Formula  Symmetry  System  Theory  Remark  Result  measured
cubic Cu3N  -  -  DFT (r2SCAN)  without LO-TO splitting  highest optical phonon frequency at Γ 668 cm⁻¹  Cu3N (cubic anti-ReO3, Pm-3m): highest zone-centre phonon 629.1 cm⁻¹ (film, FTIR reflectivity and transmissivity)
ytterbium nickel hydride YbNiH3  Pm-3m  -  DFT (r2SCAN)  -  shear modulus 59.4 GPa; Young's modulus 152 GPa  -
TcAlSi  P4/nmm  -  PET-OMAD, quasi-harmonic to first order (on a structure that the potential relaxed and DFT didn't)  -  direction-averaged linear CTE at 300 K (MLIP) 8.1 ppm/°C; linear thermal expansivity α averaged over 300–1000 K with a machine-learned force field 9.0 ppm/°C; thermodynamic Grüneisen parameter at 300 K computed with a machine-learned interatomic potential 1.62; MLIP-predicted coefficient of thermal expansion αa at 300 K 7.1 ppm/°C; αb (300 K, MLIP) 7.1 ppm/°C; coefficient of linear thermal expansion parallel to c at 300 K (machine learning force field) 10.0 ppm/°C  -
alpha-Mg  -  -  PBE+D3  without LO-TO splitting  highest optical phonon frequency at Γ 262 cm⁻¹  highest zone-centre phonon 7.23 THz (hcp, 290 K, Γ3+ mode, from force-constant fit to measured phonon data)
S incorporated into Al41Ga7N48  -  -  HSE (32% exact exchange) with Kumagai-Oba charge correction  -  depth of the (+/−) level 0.219 eV; Franck-Condon ionization energy 1.35 eV  -
zirconium vanadium tungsten carbide ZrVWC2  R3m  -  DFT (PBEsol)  -  resistivity–mean free path product in the basal plane 14.99 10⁻¹⁶ Ω m²; bulk resistivity × MFP, c direction 15.09 10⁻¹⁶ Ω m²; Voigt-Reuss-Hill Poisson ratio ν_VRH 0.257; longitudinal acoustic velocity (polycrystalline average) 6.668 km s⁻¹; transverse elastic wave velocity in the polycrystal 3.811 km s⁻¹; θD from elastic constants 551.0 K  -
iridium selenide IrSe2  P4_2/mnm  -  DFT (PBEsol)  -  softest optical mode frequency at q = 0 (negative if unstable) -98.38 cm⁻¹  -
Fe3(PO4)2  Pbca  -  r²SCAN+U  -  ΔEf -2.10 eV per atom  -
Mg-In compound MgIn  P4/mmm  -  DFT (PBEsol)  -  PBEsol (∂P/∂T)_V at 300 K 3.44 MPa/K; PBEsol adiabatic pressure derivative of temperature (∂T/∂p)_S at 300 K 12.9 K/GPa  -
sodium silver aluminum sulfide NaAgAl2S4  Pc  -  HSEsol  -  computed bandgap 3.59 eV  -
Cs2PbSn  Cc  -  hybrid DFT (HSE06)  -  computed minimum vertical gap between the valence and conduction bands 1.46 eV  -
Y-Cd compound YCd  Pm-3m  -  PET-OMAD-S (machine-learned potential)  -  bulk elastic modulus 58 GPa  -
strontium palladium arsenide Sr3Pd2As2  Immm  (010) surface  DFT (r2SCAN)  -  work function 2.01 eV  -
barium tin phosphide BaSn2P2  R-3m  -  DFT (r2SCAN)  -  mass density 5.20 g/cc; signed distance to the hull of all other phases (positive above) 25 meV/atom; cohesion energy 3.65 eV per atom  -
monoclinic GeP  -  -  r²SCAN+rVV10  -  CBM effective mass 0.43 mₑ  -
HfNb4SnC4  R3m  -  DFT (PBEsol)  -  volume 13.1 A^3/atom  -
rock-salt PbSe  Fm-3m  -  DFT (PBEsol)  without LO-TO splitting  highest optical phonon frequency at Γ 51 cm⁻¹  zone-centre TO phonon 44 cm⁻¹ (300 K)
AlB2-type TaB2  -  at 2 GPa  DFT (r2SCAN)  -  mean density of states in a window of roughly ±0.2 eV centred on EF 0.315 states/eV per atom; average vF 9.152 10⁵ m/s; polarization-averaged intraband plasma energy 9.400 eV; intraband plasma energy for polarisation parallel to the basal plane 9.257 eV; c-axis Drude plasma frequency 9.680 eV; (ρλ)_avg over directions 5.701 10⁻¹⁶ Ω m²  -
ordered Sc0.5Al0.5N  P-4m2  +0.75% biaxial strain in the (100) plane  DFT (LDA)  -  computed smallest valence-to-conduction band gap at the same k-point 2.814 eV  -
LaAlSiH  P3m1  -  DFT (PBEsol)  -  resistivity of a square wire of width 8 nm at 300 K 38.8 micro-ohm cm  -
cubic Li3Sb  -  -0.8% uniaxial strain along [110]  mBJ  -  computed smallest valence-to-conduction band gap at the same k-point 3.103 eV  Li3Sb (Fm-3m): smallest direct gap 3.1 eV (film, optical)
CoSO3·H2O  P2_1/c  -  r²SCAN+rVV10  -  computed bandgap 1.73 eV  -
yttrium indium nitride YInN2  P-4m2  -  DFT (PBEsol)  -  directionally averaged long-wavelength refractive index 2.696  -
barium copper arsenide BaCu2As2  I4/mmm  -  DFT (PBE)  -  total magnetic moment per atom 0.00 μ_B/atom  -
calcium platinum antimonide CaPtSb  Pnma  -  DFT (r2SCAN)  -  volume 22.3 A^3/atom  -
BaTa2O6  P4/mmm  -  DFT (r2SCAN)  -  ΔEf -3.23 eV per atom  -
KOs2O6  Amm2  -  DFT (PBE)  -  mass density 6.93 g/cc; signed distance to the hull of all other phases (positive above) -47 meV/atom; cohesion energy 5.28 eV per atom; D(EF) 0.34 per eV per atom  -
barium ruthenium germanide Ba2Ru2Ge  Immm  -  DFT (PBEsol)  -  mass density 7.62 g/cc; D(EF) 0.59 per eV per atom  -
lead hafnium sulfide PbHfS3  Pnma  -  hybrid DFT (HSE06)  -  computed bandgap 2.02 eV  -
rocksalt CdTe  Fm-3m  -  DFT (PBEsol)  -  volume 27.0 A^3/atom  CdTe (F-43m): volume 34.01 Å³/atom (diffraction)
zincblende GaAs  -  -  GW (G₀W₀@PBE)  -  computed bandgap 1.22 eV  band gap 1.42 eV (sphalerite, 298 K)
CaSi(BO3)2  R-3  -  DFT (r2SCAN)  -  total magnetic moment per atom 0.00 μ_B/atom  -